Calculated properties

Calculations on O3-NaScO2 with r²SCAN yield a Fröhlich polaron mass for electrons of 2.324 m_e, a Fröhlich coupling constant for electrons of 3.16, a Fröhlich polaron binding energy for electrons of 253.7 meV, a Fröhlich coupling constant for holes of 3.63 and a hole Fröhlich polaron binding energy E_pol of 290.2 meV.

Calculations on Ag2PdCl4 (silver tetrachloropalladate(II)) (P21/c) with r²SCAN+rVV10 yield a formation enthalpy of -0.68 eV/atom.

With r²SCAN, we obtain for Cs2AgMnF6 (P42/mnm) a volume per atom of 17.4 Å³/atom.

With PET-MAD-S 1.6 (machine-learned potential), we obtain for RuCu2Al (P-3m1) a polycrystalline shear modulus in the Voigt-Reuss-Hill approximation of 62.29 GPa, a Young's modulus (Voigt–Reuss–Hill average) of 164.9 GPa, an elastic modulus C11 of 247.5 GPa, an elastic modulus C12 of 148.9 GPa, an elastic modulus C13 of 81.73 GPa and an elastic modulus C33 of 287.1 GPa.

Calculations on NiOsBe2 (Fm-3m) with r²SCAN yield a total magnetic moment per atom of 0.00 μB per atom.

Calculations on PdBr2 (palladium dibromide) (R-3m) with r²SCAN+rVV10, harmonic yield a softest optical mode frequency at the Γ point (r2SCAN, negative for an unstable mode) of 111 cm-1, a highest Γ-point phonon frequency without LO-TO splitting (r2SCAN) of 176 cm-1, a r2SCAN frequency of the softest cell-doubling mode (imaginary shown as negative) of 22 cm-1, a phonon ω_min (r2SCAN, negative if imaginary, else 0) of 0 cm-1, a highest r2SCAN phonon frequency of 183 cm-1 and an average phonon frequency (r2SCAN) of 123 cm-1.

Calculations on wurtzite cadmium(II) selenide (P63mc) with DFT-LDA yield a reciprocal of the direction-averaged inverse hole effective mass of 0.141 m_e. Experimentally, it has a hole mass of 0.6 m_e.

With GGA-PBE, we obtain for L12 ScIr3 (Pm-3m) a bulk modulus of 245 GPa.

Calculations on wurtzite AlP (P63mc) with GGA-PBE yield a volume per atom of 20.9 Å³/atom.

With r²SCAN+rVV10, from the optical spectrum, we obtain for Zr2CS MAX phase (P63/mmc) a Drude plasma frequency of 3.30 eV.

Calculations on Ruddlesden-Popper distrontium titanate (-2% biaxial strain in the (001) plane) with GGA-PBE (remark: doubtful) yield a m_e* of 0.58 m_e.

With HSE, we obtain for magnesium aluminum oxide spinel a calculated electronic band gap of 7.21 eV.

Calculations on Bi2ZnPdO6 (C2/c) with HSE yield a calculated lowest direct bandgap of 1.92 eV and a calculated E_g (with SOC) of 1.73 eV.

Calculations on InCl (Fm-3m) with HSE yield a calculated electronic band gap of 1.85 eV.

Calculations on Rb2CuInCl6 (R3) with r²SCAN+rVV10 yield a volume per atom of 26.2 Å³/atom.

Calculations on hexagonal close-packed rhenium (+1.5% biaxial strain in the (10-10) plane) with LDA+SOC (remark: doubtful) yield a mean magnitude of the group velocity on the Fermi surface of 4.908 10⁵ m/s.

With r²SCAN+rVV10, we obtain for TlCuZrS3 (Cmcm) a theoretical density of 5.96 g/cm³, an energy above the lowest-energy combination of other phases of -34 meV/atom and a cohesive energy E_c of 4.80 eV/atom.

Calculations on TiW7 (Im-3m) with MACE-MPA-0 (machine-learned potential) yield a volume per atom of 16.0 Å³/atom.

With r²SCAN+rVV10, we obtain for TaO2F (tantalum dioxide fluoride) (Pmma) (remark: without LO-TO splitting) an ω_max(Γ) of 985 cm-1.

With GW (G0W0@PBE), we obtain for ordered Mg0.5Zn0.5O (P3m1) a calculated electronic band gap of 3.52 eV. In experiments on Mg0.5Zn0.5O (alloy, P63mc), the band gap is 4.5 eV (film).

With r²SCAN, we obtain for CaIn2Sn (I4/mmm) a photon-energy span of the hyperbolic band of 0.00 eV, a C*_ab of 3, a lightness L* of 89, an a* (CIE 1976 L*a*b*) of 1, a CIELAB b* of -2 and a smallest principal plasma frequency ħω_p of 6.41 eV.

Calculations on Li2MgGeO4 (lithium magnesium germanate) (P4122) with HSE yield a calculated electronic band gap of 5.81 eV. As measured, Li2MgGeO4 (orthorhombic Pmn2_1, Pmn21) has a band gap of 5.47 eV (powder, 300 K, diffuse reflectance spectroscopy).

With r²SCAN, we obtain for MnRuAs (P-62m) a formation enthalpy of -0.39 eV/atom.

With r²SCAN, we obtain for MnGaAl (P4/nmm) a largest atomic magnetic moment of 2.58 μB, a magnetic polarization J of 0.00 T, a magnitude of the spin polarisation P at the Fermi energy of 0.0 % and a ferromagnetic stabilization energy relative to the lowest competing magnetic order of -25 meV per magnetic atom.

With DFT-LDA, we obtain for tetragonal PbTiO3 (P4mm) a volume per atom of 12.1 Å³/atom. Experimentally, it has a volume of 12.63 Å³/atom (diffraction).

With r²SCAN+rVV10, we obtain for K2HgSnTe4 (I-42m) a bulk modulus of 21 GPa.

With r²SCAN, we obtain for Sc2Zr3Co13 (P3m1) a theoretical density of 7.76 g/cm³, an energy above the lowest-energy combination of other phases of 38 meV/atom, a cohesive energy E_c of 5.01 eV/atom and a total DOS at the Fermi energy of 0.94 per eV per atom.

With r²SCAN+rVV10, we obtain for Y2S3 (Pnma) a total magnetic moment per atom of 0.00 μB per atom.

Calculations on ZrWN (P3m1) with GGA-PBEsol yield a formation enthalpy of -0.76 eV/atom.

With r²SCAN+rVV10, we obtain for Ba2SrO3 (Immm) a total magnetic moment per atom of 0.00 μB per atom.

Calculations on Tl2O (R-3m) with r²SCAN yield a calculated lowest direct bandgap of 0.75 eV.

Calculations on KLiO (P63/mmc) with B3LYP yield a calculated electronic band gap of 4.45 eV.